First-principles data

We ran PBEsol on CsKZnSe2 (P-4m2) and found that its frequency of the lowest Γ-point optical mode (negative values denote imaginary frequencies) is 33.92 cm⁻¹. We ran PBEsol on Mg$_{3}$Hf$_{2}$Zr (P$\bar{3}$m1) and found that its E$_{form}$ is 0.0 eV atom⁻¹. When Na$_{2}$PbTeO$_{6}$ (R$\bar{3}$) is calculated with HSE06, the mean atomic volume is 12 Å3/atom. We ran PET-OMAD-S (machine-learned potential) on MgCdZnTe$_{3}$ (P3m1) (remark: doubtful) and found that its average κ$_{L}$ at 300 K is 4.770 W/(m·K), its lattice thermal conductivity κ$_{⊥}$ (normal to c) at 300 K is 5.114 W/(m·K), its c-axis lattice thermal conductivity at 300 K is 4.082 W/(m·K) and its isotropic average of the lattice thermal conductivity tensor at 300 K in the absence of isotopic disorder is 4.872 W/(m·K). When FeF4 (P21/c) is calculated with r2SCAN+U, the mass density is 3.50 g/cm^3. We ran PBEsol on Al4Sb3P (P-43m) and found that its shear modulus (VRH average) is 32.39 GPa, its Hill-averaged Young's modulus is 82.42 GPa, its highest zone-center phonon frequency of the computed cell is 363.5 cm⁻¹, its mixing energy relative to AlSb and AlP in the F$\bar{4}$3m structure is 46.34 meV atom⁻¹, its isotropic Poisson ratio (VRH) is 0.273 and its empirical-model Hv is 4.890 GPa. We ran r2SCAN on ZnHf(CN$_{2}$)$_{3}$ (P$\bar{6}$c2) and found that its electronic part of the relative permittivity (ε$_{el}$) is 4.21, its minimum optical phonon frequency at q = 0 is -48 cm⁻¹ and its max. Gamma-point phonon frequency (incl. LO/TO splitting) is 2284 cm⁻¹. We ran PBEsol+DMFT at 1200 K, paramagnetic on CaLa$_{2}$VO$_{6}$ (P2$_{1}$/c) (double counting: following, kelvin: 1200) and found that its charge gap of the paramagnetic DMFT solution is 0.8 eV, its largest long-time local moment (z component, paramagnetic DMFT) is 1.0 μB and its largest DMFT instantaneous local moment m$_{inst}$ along the spin quantisation axis is 1.52 μB. We ran LDA on an atomically thin sheet of BiSbSeTe$_{2}$ (2L, parallel, top-layer Te over bottom-layer Se) and found that its calculated lowest direct band-gap energy E$_{dir}$ is 0.512 eV. We ran PBE on Rb2NaAlAs2 (Ibam) and found that its mass density is 3.42 g/cm^3, its formation energy ΔE$_{cp}$ relative to the most competing phases is -58 meV atom⁻¹ and its atomisation energy per atom is 2.56 eV atom⁻¹. We ran MACE-MPA-0 (machine-learned potential) on magnesium hafnate (Pnma) and found that its frequency of the lowest Γ-point optical mode (negative values denote imaginary frequencies) is -112.4 cm⁻¹. When Cu$_{2}$Cr$_{2}$O$_{7}$Cl$_{2}$ (C2/m) is calculated with r2SCAN, the mass density is 2.88 g/cm^3, the formation energy ΔE$_{cp}$ relative to the most competing phases is 35 meV atom⁻¹ and the atomisation energy per atom is 4.18 eV atom⁻¹. When RbZnAs (P6$_{3}$/mmc) is calculated with r2SCAN, the mean atomic volume is 28 Å3/atom. We ran r2SCAN+rVV10 on SnBrF (Pnma) and found that its maximum zone-center phonon frequency without the nonanalytic correction is 320 cm⁻¹, its frequency of the most intense Raman mode in the 120–400 cm⁻¹ range is 156 cm⁻¹, its scattering efficiency S of the strongest band at Raman shifts from 120 to 400 cm⁻¹ is 1531.7 10⁻⁹ per cm and steradian, its differential Raman cross-section per unit volume summed over all non-LO lines between 120 and 400 cm⁻¹ is 1771.2 10⁻⁹ per cm and steradian and its peak area of the strongest Raman mode in the 120–400 cm⁻¹ region normalized to the area of the entire spectrum is 56 %. We ran GW (G₀W₀@PBE) on Al$_{2}$SbP (P$\bar{4}$m2) and found that its calculated band gap is 1.1 eV. When AlSnF$_{5}$ (Immm) is calculated with r2SCAN (remark: without LO-TO splitting), the ω$_{max}$(Γ) is 607 cm⁻¹. We ran HSE06@PBE on GaBP$_{2}$ (R3m) (under uniaxial strain of +3% in the [11$\bar{2}$0] direction) and found that its calculated lowest direct band-gap energy E$_{dir}$ is 1.769 eV. When Eu$_{3}$Pt$_{3}$Si$_{2}$P (P$\bar{6}$2m) is calculated with r2SCAN+rVV10 (remark: the magnetic order is undecided), the largest site-resolved magnetic moment is 6.67 μB, the saturation magnetization is 1.26 T, the modulus of the electron spin polarization P(E$_{F}$) is 54 % and the energy gain of the FM state over the most stable alternative spin configuration is 0.0 meV per magnetic atom. We ran PBEsol on Al$_{3}$PSb$_{2}$ (I$\bar{4}$m2) (applied [001]–[100] shear of +1.12%) and found that its frequency of the lowest Γ-point optical mode (negative values denote imaginary frequencies) is 58.02 cm⁻¹, its average κ$_{L}$ at 300 K is 21.21 W/(m·K), its lattice thermal conductivity κ$_{⊥}$ (normal to c) at 300 K is 24.23 W/(m·K) and its isotropic average of the lattice thermal conductivity tensor at 300 K in the absence of isotopic disorder is 21.50 W/(m·K). We ran PBEsol on K$_{2}$NaNb$_{3}$S$_{9}$ (P3m1) and found that its calculated band gap is 0.2 eV. We ran GFN1-xTB (tight binding) on zincblende aluminum arsenide (F$\bar{4}$3m) and found that its mean atomic volume is 22 Å3/atom. Measurements on it find a volume of 22.67 Å³/atom (diffraction). When Fe2RhAu2 (I4/mmm) is calculated with r2SCAN, the largest site-resolved magnetic moment is 3.37 μB, the saturation magnetization is 0.00 T, the modulus of the electron spin polarization P(E$_{F}$) is 0.0 % and the energy gain of the FM state over the most stable alternative spin configuration is -29 meV per magnetic atom. We ran r2SCAN on Nb$_{2}$VC$_{2}$ (Immm) and found that its mass density is 7.14 g/cm^3, its formation energy ΔE$_{cp}$ relative to the most competing phases is 78 meV atom⁻¹, its atomisation energy per atom is 7.12 eV atom⁻¹ and its electronic density of states at the Fermi level N(E$_{F}$) is 0.44 per eV per atom. When LiScCdP$_{2}$ (P3m1) is calculated with r2SCAN+rVV10, the total magnetic moment per atom is 0.0 Bohr magnetons per atom.